Simulation summary

Sn₂Hf (#180) was studied in DFT (r2SCAN), where its volume equals 22.3 Å³/atom.
MoLiNaCl₆ (#163) was studied in r²SCAN+U, where its volume equals 23.7 Å³/atom.
Within r²SCAN+rVV10, Ag₂Au₃ (#12) (+2.4% equibiaxial strain in (001)) is found to have a volume of 17.3 Å³/atom.
AlGaSc₃Sb₅ (#44) was studied in DFT (r2SCAN), where its volume equals 33.3 Å³/atom.
Within hybrid DFT (HSE06), Ru₃Ti₃C₄ (#156) is found to have a volume of 12.2 Å³/atom.
Within PET-MAD-S 1.6+D3(BJ) (machine-learned potential), C₂Cl₁₆Si₆ (#2) is found to have a volume of 24.4 Å³/atom.
Th2S3 (Pnma) was studied in DFT (r2SCAN), where its volume equals 23.5 Å³/atom. When it is measured, the volume is 23.61 Å³/atom (diffraction).
BaCaNiZn (R3m) was studied in r²SCAN+rVV10, where its volume equals 30.2 Å³/atom.
Au₃Ra₄ (#12) was studied in DFT (r2SCAN), where its volume equals 45.8 Å³/atom.
Zn₂Ni (#147) was studied in DFT (r2SCAN), where its volume equals 12.3 Å³/atom.
Within DFT (r2SCAN), Rh₅La₂As₂ (#123) is found to have a volume of 18.4 Å³/atom.
Within DFT (r2SCAN), Ta2GaC MAX phase (P63/mmc) (+2.4% uniaxial strain along [1-100]) is found to have a volume of 14.3 Å³/atom.